* V9O22 (P-1): r²SCAN+U volume 12 Å³ per atom
* orthorhombic Sc₄SiS₃ (Cmmm, orthorhombic), NM calculation: r²SCAN volume 18 Å³ per atom
* trigonal Sc₄TiMnCu₆ intermetallic (P3̄m1, trigonal): r²SCAN volume 16 Å³ per atom
* rock-salt TiC (Fm3̄m, cubic), uniaxially strained by +1% along [111]: TM volume 10 Å³ per atom; vs observed: unstrained TiC (Fm-3m): volume 10.13 Å³/atom (diffraction)
* rhombohedral Li₂Ge₂Te₃ (R3̄m, rhombohedral): r²SCANh volume 25 Å³ per atom
* monoclinic BaGaGeSb₃ (P2₁/m, monoclinic): GGA-PBEsol (remark: doubtful: it relaxed to a cell whose proportions differ from the given one's by over 8%) volume 30 Å³ per atom
* rhombohedral AgBiP₂Se₆ (R3̄, rhombohedral): BLYP (remark: it relaxed far from the starting structure) volume 54 Å³ per atom; vs observed: volume 25.30 Å³/atom (293 K, diffraction)
* orthorhombic InAl₂PAs₂ (Imm2, orthorhombic), at a pressure of 1 GPa: LDA volume 23 Å³ per atom
* orthorhombic rubidium lithium gallium antimonide Rb₂LiGaSb₂ (Ibam, orthorhombic): r²SCAN+rVV10 volume 32 Å³ per atom
* orthorhombic ordered Si₁.₅Ge₀.₅C (Cmc2₁, orthorhombic): LDA volume 13 Å³ per atom
* orthorhombic Ca₃Rh₃Zn₈ intermetallic (Immm, orthorhombic): r²SCAN volume 18 Å³ per atom
* triclinic chromium ruthenium fluoride CrRuF₈ (P1̄, triclinic): r²SCAN+U+rVV10 volume 12 Å³ per atom